r2SCAN run on CaLaGaGe (space group Amm2, #38) finished: field gradient Vzz (Ge) = -6.69 ×10²¹ V/m², field gradient's asymmetry (Ge) = 0.05, quadrupole coupling size (Ge) = 31.7 MHz, highest NQR line (Ge) = 5.29 MHz
r2SCAN run on Ba2Ag3ZnIn4 (space group P-4m2) finished: states at the Fermi level per eV per atom of its element (Ba 5d) = 0.77, states at the Fermi level per eV per atom of its element (Ag 4d) = 0.063, states at the Fermi level per eV per atom of its element (Zn 3d) = 0.011, states at the Fermi level per eV per atom of its element (In 5s) = 0.049, states at the Fermi level per eV per atom of its element (In 5p) = 0.81
r²SCAN+rVV10 run on non-crystalline Sn₀.₃₄Al₀.₃₂In₀.₂Ga₀.₁₄O₁.₆₇ (remark: a learned potential made the glass) finished: Cahill-Pohl minimum thermal conductivity at 300 K = 1.1 W/(m K), Cahill-Pohl minimum thermal conductivity at high temperature = 1.2 W/(m K), longitudinal speed of sound = 5.74 km/s, transverse speed of sound = 3.00 km/s
r²SCAN+rVV10 run on KTlIn2I4 (space group P2/m) finished: mean Bader charge (K) = 0.82 e, mean Bader charge (Tl) = 0.58 e, mean Bader charge (In) = 0.64 e, mean Bader charge (I) = -0.67 e
r²SCAN+rVV10 run on I4/mmm CaO2(001) on P63mc AlN(11-20) finished: work of separation = 1.14 J/m², shortest distance across = 1.55 Å, interface dipole = -1.20 eV
r²SCAN+rVV10 run on RbAlBr₆ (space group P1, #1) finished: field gradient Vzz (Rb) = -2.15 ×10²¹ V/m², field gradient's asymmetry (Rb) = 0.67, quadrupole coupling size (Rb) = 6.93 MHz, highest NQR line (Rb) = 3.72 MHz, field gradient Vzz (Al) = -0.35 ×10²¹ V/m², field gradient's asymmetry (Al) = 0.35
SCAN+rVV10 run on Nb3Rh (space group Pm-3n) finished: volume = 16.8 Å³ per atom [observed: volume = 16.73 Å³/atom (diffraction)]
SCAN run on spinel ZnCr₂Se₄ finished: volume = 20.7 Å³ per atom
r²SCAN + SOC run on NiMn5S8 (space group F-43m) finished: orbital moments (spins along a, Ni) = 0.083 μB
r2SCAN run on lanthanum orthoniobate (space group Cmc2₁, #36) finished: formation energy = -3.39 eV per atom
HSE06 run on β′-arsenic(III) telluride, valence-band holes finished: Seebeck coefficient at 300 K (doping 1e+18 per cm³) = 506 μV/K, Seebeck coefficient at 300 K (doping 1e+19 per cm³) = 312 μV/K, Seebeck coefficient at 300 K (doping 1e+20 per cm³) = 144 μV/K, Seebeck coefficient at 300 K (doping 1e+21 per cm³) = 47 μV/K
r2SCAN run on CoRhAl₂ (space group P4/mmm, #123) finished: Neel temperature = 356 K, mean field temperature = 445 K, magnon bandwidth = 595 meV